AgGeTeO6 in C2/c by r2SCAN → S_vib at 50 K 10.8 J/(mol K), S_vib at 100 K 40.5 J/(mol K), S_vib at 200 K 104.4 J/(mol K), S_vib at 298 K 162.0 J/(mol K), S_vib at 600 K 292.5 J/(mol K), S_vib at 1000 K 401.4 J/(mol K)
AgAlCl5 in C2/c by r2SCAN+rVV10 → S_vib at 50 K 44.8 J/(mol K), S_vib at 100 K 105.7 J/(mol K), S_vib at 200 K 194.6 J/(mol K), S_vib at 298 K 255.5 J/(mol K), S_vib at 600 K 371.0 J/(mol K), S_vib at 1000 K 458.5 J/(mol K)
Li2(BH4)(NH2) in R-3 by r2SCAN → S_vib at 50 K 6 J/(mol K), S_vib at 100 K 24 J/(mol K), S_vib at 200 K 70 J/(mol K), S_vib at 298 K 113 J/(mol K), S_vib at 600 K 214 J/(mol K), S_vib at 1000 K 308 J/(mol K)
NiTiO3 (nickel titanate) in R3c by r2SCAN+U → S_vib at 50 K 2.0 J/(mol K), S_vib at 100 K 14.0 J/(mol K), S_vib at 200 K 49.5 J/(mol K), S_vib at 298 K 83.0 J/(mol K), S_vib at 600 K 157.0 J/(mol K), S_vib at 1000 K 218.0 J/(mol K); vs lab value: NiTiO3 (R-3): standard entropy 90.9 J/(mol K) (polycrystal, 298.15 K, heat-pulse calorimetry)
Ca2MnZrO6 in P2_1/c by r2SCAN+U → S_vib at 50 K 6 J/(mol K), S_vib at 100 K 36 J/(mol K), S_vib at 200 K 113 J/(mol K), S_vib at 298 K 183 J/(mol K), S_vib at 600 K 334 J/(mol K), S_vib at 1000 K 456 J/(mol K)
Al4SnS7 in Pc by r2SCAN → S_vib at 50 K 34 J/(mol K), S_vib at 100 K 98 J/(mol K), S_vib at 200 K 218 J/(mol K), S_vib at 298 K 313 J/(mol K), S_vib at 600 K 505 J/(mol K), S_vib at 1000 K 654 J/(mol K)
Ba4As2S in I-42d by r2SCAN+rVV10 → S_vib at 50 K 56.7 J/(mol K), S_vib at 100 K 141.4 J/(mol K), S_vib at 200 K 249.9 J/(mol K), S_vib at 298 K 317.1 J/(mol K), S_vib at 600 K 438.2 J/(mol K), S_vib at 1000 K 527.1 J/(mol K)
Zr3Zn3N in Fd-3m by r2SCAN → S_vib at 50 K 14.7 J/(mol K), S_vib at 100 K 63.0 J/(mol K), S_vib at 200 K 149.1 J/(mol K), S_vib at 298 K 209.3 J/(mol K), S_vib at 600 K 324.8 J/(mol K), S_vib at 1000 K 413.0 J/(mol K)
YCoAl2 in Cmcm by r2SCAN → S_vib at 50 K 7.2 J/(mol K), S_vib at 100 K 30.8 J/(mol K), S_vib at 200 K 77.6 J/(mol K), S_vib at 298 K 112.0 J/(mol K), S_vib at 600 K 178.4 J/(mol K), S_vib at 1000 K 228.4 J/(mol K)
CdAl2SeS3 in P1 by r2SCAN → S_vib at 50 K 24.5 J/(mol K), S_vib at 100 K 67.2 J/(mol K), S_vib at 200 K 143.5 J/(mol K), S_vib at 298 K 200.9 J/(mol K), S_vib at 600 K 313.6 J/(mol K), S_vib at 1000 K 401.1 J/(mol K)
V2OF4 in C2/c by r2SCAN+U → S_vib at 50 K 6.3 J/(mol K), S_vib at 100 K 29.4 J/(mol K), S_vib at 200 K 88.2 J/(mol K), S_vib at 298 K 139.3 J/(mol K), S_vib at 600 K 247.8 J/(mol K), S_vib at 1000 K 333.9 J/(mol K)
Cr5Ge3 in I4/mcm by r2SCAN → S_vib at 50 K 23.2 J/(mol K), S_vib at 100 K 85.6 J/(mol K), S_vib at 200 K 192.0 J/(mol K), S_vib at 298 K 265.6 J/(mol K), S_vib at 600 K 400.0 J/(mol K), S_vib at 1000 K 501.6 J/(mol K)
Ni2Co(PO4)2 in P21 by r2SCAN+U → S_vib at 50 K 9 J/(mol K), S_vib at 100 K 43 J/(mol K), S_vib at 200 K 130 J/(mol K), S_vib at 298 K 207 J/(mol K), S_vib at 600 K 385 J/(mol K), S_vib at 1000 K 537 J/(mol K)
TlGdTe2 in R-3m by r2SCAN+rVV10 → S_vib at 50 K 48.0 J/(mol K), S_vib at 100 K 102.0 J/(mol K), S_vib at 200 K 166.4 J/(mol K), S_vib at 298 K 205.6 J/(mol K), S_vib at 600 K 274.8 J/(mol K), S_vib at 1000 K 325.6 J/(mol K)
MgMn3Te4 in P-4m2 by r2SCAN+rVV10 → S_vib at 50 K 66.4 J/(mol K), S_vib at 100 K 144.8 J/(mol K), S_vib at 200 K 259.2 J/(mol K), S_vib at 298 K 332.8 J/(mol K), S_vib at 600 K 469.6 J/(mol K), S_vib at 1000 K 570.4 J/(mol K)
TiW in Cmmm by r2SCAN → S_vib at 50 K 5.2 J/(mol K), S_vib at 100 K 20.0 J/(mol K), S_vib at 200 K 46.4 J/(mol K), S_vib at 298 K 64.6 J/(mol K), S_vib at 600 K 98.4 J/(mol K), S_vib at 1000 K 123.6 J/(mol K)
Ba7Ti(BO3)6 in R-3 by r2SCAN → S_vib at 50 K 80 J/(mol K), S_vib at 100 K 227 J/(mol K), S_vib at 200 K 493 J/(mol K), S_vib at 298 K 694 J/(mol K), S_vib at 600 K 1136 J/(mol K), S_vib at 1000 K 1507 J/(mol K)
NiPt(BO3)2 in R-3 by r2SCAN+U → S_vib at 50 K 4 J/(mol K), S_vib at 100 K 23 J/(mol K), S_vib at 200 K 76 J/(mol K), S_vib at 298 K 128 J/(mol K), S_vib at 600 K 255 J/(mol K), S_vib at 1000 K 368 J/(mol K)
LaAlGe (lanthanum aluminum germanide) in I4_1md by r2SCAN → S_vib at 50 K 10.2 J/(mol K), S_vib at 100 K 34.8 J/(mol K), S_vib at 200 K 74.4 J/(mol K), S_vib at 298 K 101.1 J/(mol K), S_vib at 600 K 151.5 J/(mol K), S_vib at 1000 K 189.3 J/(mol K)
BiCuSe2 in Pnma by r2SCAN+rVV10 → S_vib at 50 K 33.6 J/(mol K), S_vib at 100 K 76.4 J/(mol K), S_vib at 200 K 136.0 J/(mol K), S_vib at 298 K 174.0 J/(mol K), S_vib at 600 K 242.4 J/(mol K), S_vib at 1000 K 293.2 J/(mol K); vs lab value: BiCuSe2 (phase not stated): standard entropy 189.8 J/(mol K) (298 K, EMF)
Cs2Pt3Se4 in Fmmm by r2SCAN+rVV10 → S_vib at 50 K 79.2 J/(mol K), S_vib at 100 K 173.7 J/(mol K), S_vib at 200 K 306.0 J/(mol K), S_vib at 298 K 390.6 J/(mol K), S_vib at 600 K 544.5 J/(mol K), S_vib at 1000 K 657.9 J/(mol K)
EuRu2As2 in I4/mmm by r2SCAN → S_vib at 50 K 22.0 J/(mol K), S_vib at 100 K 62.5 J/(mol K), S_vib at 200 K 129.0 J/(mol K), S_vib at 298 K 174.5 J/(mol K), S_vib at 600 K 258.5 J/(mol K), S_vib at 1000 K 321.5 J/(mol K)
MgRuSbO6 in P4_2nm by r2SCAN → S_vib at 50 K 4.5 J/(mol K), S_vib at 100 K 25.2 J/(mol K), S_vib at 200 K 84.6 J/(mol K), S_vib at 298 K 141.3 J/(mol K), S_vib at 600 K 271.8 J/(mol K), S_vib at 1000 K 380.7 J/(mol K)
Dy2SnS5 in Pbam by r2SCAN → S_vib at 50 K 24.0 J/(mol K), S_vib at 100 K 78.4 J/(mol K), S_vib at 200 K 176.0 J/(mol K), S_vib at 298 K 246.4 J/(mol K), S_vib at 600 K 379.2 J/(mol K), S_vib at 1000 K 480.0 J/(mol K)